Calculated properties

| Crystal | Symmetry | Case | Functional | Result | lab value |
|---|---|---|---|---|---|
| VIn3Se4 | I-43m | - | r2SCAN | volume per atom 28.3 Å³/atom | - |
| LuRhGe2 | Cmcm | no spin | r2SCAN+rVV10 | formation energy -0.73 eV per atom | - |
| TaSe2 | R-3m | -0.75% uniaxial strain parallel to [11-20] | HSE06+D3(BJ) | volume per atom 20.6 Å³/atom | unstrained TaSe2 (P63/mmc): volume = 21.67 Å³/atom (diffraction) |
| W3Dy2O12 | C2/c | - | r2SCAN | constant-volume specific heat (Cv, 298 K) 0.293 J/(g K) | - |